First-principles data

compound & space group & experimental value & method & remark & θ$_{D}$^el [K] \\
\hline
triclinic ordered BeZn$_{1.5}$Cd$_{0.5}$Se$_{2}$Te & P1 & - & DFT (PBEsol) & - & 270.0 \\
tetragonal AuPbTeF & P4/nmm & - & DFT (r2SCAN) & - & 167.9 \\
tetragonal TiNb$_{2}$Ni$_{2}$Ru intermetallic & I4/mmm & - & PET-OMat-S (machine-learned potential) & - & 353.9 \\
rhombohedral Ti$_{2}$GeN & R$\bar{3}$m & - & DFT (PBEsol) & - & 432.9 \\
orthorhombic strontium cadmium silicide Sr$_{2}$CdSi & Amm2 & - & PET-OMAD-S (machine-learned potential) & - & 225.3 \\
orthorhombic CuInSbS$_{4}$ & Imma & - & DFT (PBEsol) & - & 290.1 \\
MgN6 & Fddd & - & PET-OMAD-S (machine-learned potential) & doubtful: it relaxed to a cell whose proportions differ from the given one's by over 8% & 254.3 \\
rhombohedral HgSiF$_{6}$ & R$\bar{3}$ & - & PBEsol+D3 & - & 282.2 \\
cubic Ti$_{2}$NbIn intermetallic & Fm$\bar{3}$m & - & DFT (PBEsol) & - & 339.8 \\
tetragonal MoIr$_{2}$Cu intermetallic & I4/mmm & - & DFT (r2SCAN) & - & 387.3 \\
rhombohedral sodium scandium silver chloride NaScAg$_{2}$Cl$_{6}$ & R3 & - & optPBE-vdW & doubtful & 196.3 \\
monoclinic iridium tin telluride IrSnTe$_{4}$ & P2/m & - & rVV10 & - & 191.8 \\
Zr2IrP & P21/m & - & DFT (PBEsol) & - & 356.6 \\
tetragonal Ca$_{3}$BeN$_{2}$O & P4/mmm & - & DFT (r2SCAN) & - & 575.6 \\
Hf3Co4Ge4 & Immm & - & DFT (PBEsol) & - & 400.7 \\
orthorhombic nickel antimonide Ni$_{5}$Sb & Cmmm & - & DFT (PBEsol) & - & 409.5 \\
orthorhombic LiGeNO & Pmmn & - & DFT (PBEsol) & - & 738.2 \\
orthorhombic CuGe$_{2}$P$_{3}$ & Imm2 & CuGe2P3 (alloy, F-43m): Debye temperature = 429 K (from elastic constants, quoted from the elastic-constant study of Tu Hailing et al.) & DFT (r2SCAN) & - & 449.5 \\
9R-ZnS & R3m & ZnS (phase not stated): Debye temperature = 315 K & DFT (PBEsol) & - & 354.9 \\
tetragonal Pt$_{2}$MgGa intermetallic & P4/mmm & - & hybrid DFT (HSE06) & - & 297.8 \\
orthorhombic CdSiPBi & I2$_{1}$2$_{1}$2$_{1}$ & - & DFT (PBEsol) & - & 214.3 \\
In6PAs5 & C222 & - & PET-OMAD-S (machine-learned potential) & - & 241.3 \\
rhombohedral potassium cobalt selenide KCoSe$_{2}$ & R3m & - & DFT (PBEsol) & - & 309.9 \\
GaAlNP & Pmc21 & - & PET-MAD-S 1.6 (machine-learned potential) & - & 578.1 \\
MgScHf & P3m1 & - & hybrid DFT (HSE06) & - & 315.2 \\
CaPb2Br2Cl4 & Cm & - & vdW-DF-C09 & - & 152.6 \\
cubic copper nickel phosphide CuNiP & F$\bar{4}$3m & - & SOGGA & - & 439.2 \\
rhombohedral KGeAs & R3m & - & SG4 & - & 269.9 \\